Experimental results

## GdAgGe (P-62m, Z = 3, single crystal, single-crystal X-ray diffraction)
Measured results
unit cell volume: 187.8 Å³, or 20.87 Å³ per atom